{"formula": "monoclinic Cs9Ni8O17", "sg": "C2/m, no. 12", "xc": "r2SCAN", "crystal density [g/cm^3]": 4.24, "energy above the convex hull of competing phases [meV per atom]": 30, "E_coh [eV atom⁻¹]": 3.98}
{"formula": "monoclinic P2H4", "sg": "P21/c, no. 14", "xc": "r²SCAN+D4", "crystal density [g/cm^3]": 1.35, "energy above the convex hull of competing phases [meV per atom]": 10}
{"formula": "tetragonal CsLa8Sb4(001) surface", "sg": "P4/mmm, no. 123", "xc": "PBE", "surface formation energy [J/m²]": 0.1}
{"formula": "delafossite CuAlO2", "sg": "R-3m, no. 166", "experiment": "density 5.104 g/cm³ (rhombohedral, X-ray)", "xc": "r2SCAN", "crystal density [g/cm^3]": 5.14, "energy above the convex hull of competing phases [meV per atom]": -30, "E_coh [eV atom⁻¹]": 5.58}
{"formula": "cubic WSBr", "sg": "F-43m, no. 216", "xc": "r²SCAN+rVV10", "formation energy per atom [eV atom⁻¹]": -0.7}
{"formula": "trigonal LiFeIn2O5", "sg": "P3m1, no. 156", "xc": "r²SCAN+U", "crystal density [g/cm^3]": 5.98, "energy above the convex hull of competing phases [meV per atom]": 68}
{"formula": "orthorhombic ZrHf3C4", "sg": "Pmmm, no. 47", "xc": "PBEsol", "formation energy per atom [eV atom⁻¹]": -1.0}
{"formula": "HfNbPt2", "sg": "Amm2", "xc": "r2SCAN", "largest atom-resolved magnetic moment [μB]": 0.37, "saturation magnetization [T]": 0.11, "modulus of the electron spin polarization P(EF) [%]": 35, "energy by which FM order is favored over the best competing order [meV per magnetic atom]": 2}
{"formula": "cubic VSi3", "sg": "Pm-3n, no. 223", "case": "with the lattice vectors of VGe3", "xc": "r²SCAN+rVV10", "calculated electronic band gap [eV]": 0.0}
{"formula": "Ca2MgWO6", "sg": "P21/c", "xc": "r²SCAN+U", "crystal density [g/cm^3]": 5.52, "energy above the convex hull of competing phases [meV per atom]": -22}
{"formula": "tetragonal Zr2Te", "sg": "P4/nmm, no. 129", "xc": "anisotropic Eliashberg theory in PBEsol", "Tc (aniso. Eliashberg) [K]": 0.0}
{"formula": "cubic SrF2", "sg": "Fm-3m, no. 225", "case": "at 12 GPa", "experiment": "SrF2 (Fm-3m) at ambient pressure: volume 15.54 Å³/atom (diffraction)", "xc": "MS2", "volume per atom [Å^3/atom]": 14}
{"formula": "tetragonal Ta2TiC3", "sg": "I4/mmm, no. 139", "xc": "PBEsol", "intrinsic resistivity at 300 K [μΩ·cm]": 15}
{"formula": "Na3AlTi2O6", "sg": "C2/m", "xc": "r2SCAN", "volume per atom [Å^3/atom]": 10}
{"formula": "orthorhombic MnFe2Pd3Ni6", "sg": "Pmm2, no. 25", "case": "biaxially strained by +2.4% in the (001) plane", "xc": "vdW-DF-C09", "calculated electronic band gap [eV]": 0.0}
{"formula": "β-TaNO", "case": "neutral N vacancy (V_N), calculated in a cell of 24 atoms", "experiment": "undoped TaNO (P21/c): band gap 2.4 eV (powder, diffuse reflectance)", "xc": "PBE", "calculated widest DOS gap near the Fermi level EF [eV]": 0.996, "calculated energy of the lowest unoccupied state relative to the highest occupied state [eV]": 0.000}
{"formula": "rhombohedral Y2ZrH9", "sg": "R-3m, no. 166", "xc": "a learned potential, on a structure that the potential relaxed and DFT didn't", "mean atomic volume of the structure optimised with a machine-learned potential and not with DFT [Å^3/atom]": 8.51, "formation energy from a machine-learning potential on its own relaxed structure without DFT relaxation [eV atom⁻¹]": -0.447, "MLP-predicted formation energy with respect to competing phases for a structure relaxed by the MLP only, without DFT [meV per atom]": 161}
{"formula": "trigonal CaBeZnAs2", "sg": "P3m1, no. 156", "xc": "r2SCAN", "volume per atom [Å^3/atom]": 19}
{"formula": "tetragonal Li2SnBi", "sg": "P4/mmm, no. 123", "xc": "r²SCAN+rVV10", "solar absorptivity of a planar surface [%]": 16, "plasmonic quality factor −ε1/ε2 at 633 nm": 5.61, "power reflection coefficient at 633 nm [%]": 89, "difference in reflectivity between polarization directions at a wavelength of 633 nm [points]": 16, "median-to-maximum ratio of the plasma frequencies along the three principal axes": 1}
{"formula": "hexagonal U2RuSi3", "sg": "P6/mmm, no. 191", "xc": "r2SCAN", "net magnetization [Bohr magnetons per atom]": 0.0}
{"formula": "tetragonal NaAlSnSe4", "sg": "I-4, no. 82", "xc": "r²SCAN+rVV10", "crystal density [g/cm^3]": 4.01, "energy above the convex hull of competing phases [meV per atom]": 29, "E_coh [eV atom⁻¹]": 3.59}
{"formula": "C5N3Cl3", "sg": "Cmcm", "xc": "r²SCAN+D4", "volume per atom [Å^3/atom]": 18}
{"formula": "monoclinic Y2ZrO5", "sg": "P21/m, no. 11", "xc": "r2SCAN", "energy above the convex hull of competing phases [meV per atom]": 27}
{"formula": "diamond cubic Sn", "case": "biaxially strained by +1% in the (001) plane", "xc": "GFN1-xTB (tight binding)", "wavenumber of the lowest-lying optical phonon at the Brillouin zone centre (negative if imaginary) [cm-1]": 209.9}